DFT results

monoclinic Ge2 Se3 Si1 Y6 (C2/m) / r2SCAN+rVV10 / C_abs/V of a small sphere in water (400–700 nm) 16 μm²/μm³ / C_abs/V of a small sphere in water (700–1350 nm) 6.6 μm²/μm³
Ba3Al2S6 (C2/c), at 300 K / r2SCAN+rVV10 / median mean free path of heat carriers 19 nm / median velocity of the phonons responsible for heat conduction 2.0 km s⁻¹ / median phonon lifetime (heat-carrying modes) 8.5 ps
wurtzite AlN (P63mc), O on N's site next to Y on Al's site / HSE06 hybrid DFT / metastable (+1/0) thermodynamic transition level above the valence band edge 5.01 eV / metastable (+1/0) thermodynamic transition level below the conduction band edge 0.59 eV / metastable (0/-1) thermodynamic transition level above the valence band edge 5.01 eV / metastable (0/-1) thermodynamic transition level below the conduction band edge 0.59 eV
orthorhombic Ca1 Co1 Cu4 O6 (Pmm2) / r2SCAN meta-GGA (remark: doubtful) / net magnetic moment μ 0.08 μB per atom
beta-HgS (F-43m) / PET-MAD-S 1.6+D3(BJ) (machine-learned potential) / formation energy from the elements -0.27 eV/atom; vs lab value: formation enthalpy -53.97 kJ/mol (black, 298.16 K)
cubic CuBC4N4 (copper(I) tetracyanoborate) (P-43m) / r2SCAN shifted to the HSE06 gap / absorption threshold for vertical transitions at α = 10 μm⁻¹ 4.99 eV / 589 nm absorption coefficient due to k-conserving transitions 0.00 per μm / ideal solar cell efficiency η (thickness L = 0.5 μm, direct absorption) 0.0 %
Cs2Ag2SeTe (P4mm) / r2SCAN meta-GGA / lowest zone-centre optic mode frequency (negative when imaginary) 12.59 cm⁻¹ / mean electronic dielectric constant ε∞ 5.692 / directionally averaged long-wavelength refractive index 2.386
orthorhombic Ga1 La2 O7 Sb1 (Imma) / r2SCAN meta-GGA / shear elastic modulus 79.9 GPa / Young's modulus (Y) 208 GPa / Poisson's ratio σ 0.30 / volumetric mass density 6.59 g/cm^3 / bulk modulus under hydrostatic loading 172 GPa / elastic anisotropy (universal index) 0.05
monoclinic NiWO4 (nickel tungstate) (P21/c) / r2SCAN+U (remark: has imaginary modes; without LO-TO splitting) / highest phonon wavenumber at q = 0 (without LO–TO splitting) 916 cm⁻¹; vs lab value: NiWO4 (monoclinic wolframite, P2/c): highest zone-centre phonon 892 cm⁻¹ (single crystal, 300 K, polarized Raman scattering)
Y2Ni2Ga7Ge (I4mm) / r2SCAN meta-GGA / wavelength of the reflectance dip 440 nm / reflectance R(λ_dip) 55 %
LaIr6Si4 (P-6m2) / r2SCAN meta-GGA / charge-current spin polarization Pj (majority spin positive) 0.00 % / minimum plasma frequency over all directions 2.31 eV / maximum plasma frequency over all directions 3.18 eV / bulk resistivity times mean free path, ρ0λ 30.1 10⁻¹⁶ Ω m² / ρ0λ along the optimal transport axis 23.8 10⁻¹⁶ Ω m² / ρλ figure of merit along the least favorable axis 34.7 10⁻¹⁶ Ω m²
tetragonal Co1 Fe1 Nb10 (I4/mmm) / DFT (PBEsol) / calculated Eg 0.00 eV